Compound  Space group  Case  Method  Remark  Calculated band gap [eV]  lab value
Zr2Mo2C3  #166  -  MVS  -  0.0  -
Y2Ag2Te  #187  on the lattice of Y2Cu2Te  r²SCAN  -  0.0  -
RbInTe2  I4/mcm  -  HSE06  -  1.8  -
tetragonal Zn2TiO4  -  -  r²SCAN  -  2.8  Zn2TiO4 (cubic inverse spinel, Fd-3m): optical gap 3.56 eV (direct Tauc plot, phase assigned within multiphase powder, diffuse reflectance Tauc plot)
moganite (SiO2)  C2/c  -  HSE06  -  7.8  SiO2 (quartz, P3121): band gap 9.0 eV (approximate)
Fe2Au6Cu  C2/m  -  r²SCAN  -  0.0  -
FrAs4O6I  #191  -  r2SCAN+rVV10  -  2.9  -
Ca4SnO2  #62  -  HSE06  -  0.0  -
Li2RhGeO6  Pnn2  -  HSE06  -  1.5  -
U2O3Cl4  C2/m  -  HSE06  -  3.4  -
YAgTe2  P-421m  -  r2SCAN+rVV10  -  1.1  -
Sr2CuO3  Immm  +2% biaxial strain in the (010) plane, other dimensions held  PBEsol+DMFT  -  0.0  unstrained Sr2CuO3 (Immm): optical gap 1.5 eV (roughly, the absorption edge, at an unstated temperature)
SrGa2Si4  #36  -  HSE06  -  0.0  -
In3Ga2N2Sb3  #5  -  CAM-B3LYP  doubtful: the step to a band edge, which was taken from another method's bands, may not hold here  1.8  -
Cs2Fe2HfO3(PO4)2  #150  -  HSE06  -  4.6  -
ruarsite (RuAsS)  #14  -  HSE06  -  1.6  optical gap 1.2 eV (arsenopyrite type, 298 K, approximate, diffuse reflectance)
Pb2STe  #122  -  DD-RSH-CAM  -  1.2  -
B5P3AsSb  #160  -  HSE06  -  0.8  -
Ba4Cr2US9  P321  -  HSE06  -  2.2  -
Cu2ZnMn(AsO4)2  #12  -  HSEsol  -  1.7  -
AcRhPN  #129  -  HSE06  -  0.0  -
AgCdCr4Se8  #216  -  HSE06  -  0.0  -
Pt2Cu3Zn4  #12  -  r²SCAN  -  0.0  -
CsKH2Br4  #97  on the lattice of CsKH2Cl4  r2SCANh  -  5.9  -